Benchmark for zinc-blende GaSb (F-43m)

Lattice constant a. Calculations give 6.13 Å with MS2, 6.151 Å with r2SCAN-L, 6.131 Å with PBE0, 6.056 Å with DFT-LDA, 6.112 Å with DFT (PBEsol), 6.102 Å with revPBE+D3, 6.105 Å with r2SCAN+D4, 6.133 Å with r2SCAN meta-GGA, 6.129 Å with PBE+D3, 6.178 Å with rev-vdW-DF2, 6.049 Å with HSE06+D3, 6.14 Å with HSE06 hybrid DFT, 6.117 Å with r2SCANh and 6.215 Å with DFT (PBE). Experiment gives 6.1 Å (300 K) and 6.096 Å (zincblende, 298 K).

Band gap. Calculations give 0.76 eV with LAK, on the r2SCAN+rVV10 structure, 0.00 eV with DFT (PBEsol), 0.39 eV with r2SCAN meta-GGA, 1.20 eV with HISS, on the r2SCAN+rVV10 structure, 0.00 eV with DFT (PBE), 0.73 eV with DD-RSH-CAM, 0.76 eV with HSE06 hybrid DFT, 0.92 eV with GW (G0W0 from r2SCAN), 0.81 eV with mBJ, 1.41 eV with SCAN0, 0.50 eV with HSE06, corrected for spin-orbit coupling, 0.95 eV with GW (G0W0 from HSE06), 0.64 eV with DSH+SOC and 0.75 eV with DD-RSH-CAM with spin-orbit coupling. Experiment gives 0.67 eV.

Heat capacity at 300 K. Calculations give 47.6 J/(K mol GaSb) with r2SCAN+rVV10, 47.88 J/(K mol GaSb) with PET-OMAD-S (machine-learned potential), 47.6 J/(K mol GaSb) with r2SCAN+rVV10, quasi-harmonic to first order, at constant pressure, with the electrons' part, if any, 47.8 J/(K mol GaSb) with DFT (PBEsol) and 47.74 J/(K mol GaSb) with r2SCAN meta-GGA. Measurements give 48.5 J/(mol K) (heat capacity, 298.15 K), 11.6 cal/(mol K) (heat capacity, 298 K, calorimetry), 49.379 J/(mol K) (heat capacity) and 47.8 J/(mol K) (heat capacity, cubic, 300 K).

Pressure slope of the gap. Calculations give 136 meV/GPa with r2SCAN+rVV10. Measurements give 145 meV/GPa (zincblende).

Debye temperature. Calculations give 277 K with PBE0, 248.3 K with PW91, 244 K with RPBE, 254.3 K with DFT (PBEsol), 210.9 K with vdW-DF2, 246.9 K with optB86b-vdW, 275 K with HSE06 hybrid DFT, 279 K with HSE06+D3, 241 K with BEEF-vdW, 259.1 K with r2SCAN meta-GGA, 246.7 K with DFT (PBE), 246 K with vdW-DF3-opt2, 238 K with BLYP and 263.5 K with DFT-LDA. Experiment gives 265 K and 266 K.

Density. Calculations give 5.57 g/cm³ with DFT (PBEsol), 5.75 g/cm³ with HSE06+D3, 5.516 g/cm³ with r2SCAN meta-GGA, 5.5 g/cm³ with HSE06 hybrid DFT, 5.726 g/cm³ with DFT-LDA, 5.298 g/cm³ with DFT (PBE), 5.59 g/cm³ with r2SCAN+rVV10 and 5.67 g/cm³ with HSEsol. In the lab it is 5.613 g/cm³ (cubic, 298 K).

Young's modulus. Calculations give 76.94 GPa with DFT (PBEsol), 96.3 GPa with r2SCAN0, 68.47 GPa with rev-vdW-DF2, 70.84 GPa with DFT (PBE), 73.05 GPa with PET-MAD-S 1.6+D3(BJ) (machine-learned potential), 88.1 GPa with HSE06 hybrid DFT, 83.48 GPa with DFT-LDA, 15.23 GPa with CHGNet 0.3.0 (machine-learned potential), 84.06 GPa with r2SCAN meta-GGA, 90.7 GPa with r2SCANh, 71.58 GPa with PET-MAD-S 1.6 (machine-learned potential), 73.23 GPa with vdW-DF-cx, 87 GPa with r2SCAN+rVV10 and 64.81 GPa with MACE-MPA-0 (machine-learned potential). Experiment gives 85 GPa (polycrystal, 298 K), 76 GPa (sphalerite) and 88 GPa (zincblende, isotropic polycrystal average).

Poisson's ratio. Calculations give 0.202 with rSCAN, 0.251 with DFT (PBEsol), 0.245 with r2SCAN meta-GGA, 0.252 with r2SCAN+D3(BJ), 0.259 with PBEsol+D3(BJ), 0.22 with revPBE, 0.24 with PW91, 0.242 with r2SCAN+rVV10, 0.327 with SevenNet-0 (machine-learned potential), 0.254 with PET-MAD-S 1.6 (machine-learned potential), 0.201 with B3LYP, 0.238 with DFT (PBE), 0.201 with BLYP and 0.225 with HSE06 hybrid DFT. Experiment gives 0.248 (isotropic average of measured elastic constants), 0.3 (sphalerite) and 0.31 (zincblende).

Static dielectric constant. Calculations give 16.3 with r2SCAN+rVV10, 16.8 with r2SCAN meta-GGA, 14.2 with HSE06+D3, 16.3 with r2SCAN+D4, 16.3 with r2SCAN and r2SCAN+rVV10, 14.9 with HSEsol, 16.2 with r2SCAN+D3 and 15.3 with HSE06 hybrid DFT. Measurements give 15.7 (zincblende, 298 K).

Entropy at 300 K. Calculations give 75.4 J/(K mol GaSb) with r2SCAN meta-GGA, 78.62 J/(K mol GaSb) with PET-OMAD-S (machine-learned potential) and 77.32 J/(K mol GaSb) with DFT (PBEsol). Experiment gives 18.18 cal/(mol K) (standard entropy, 298.15 K).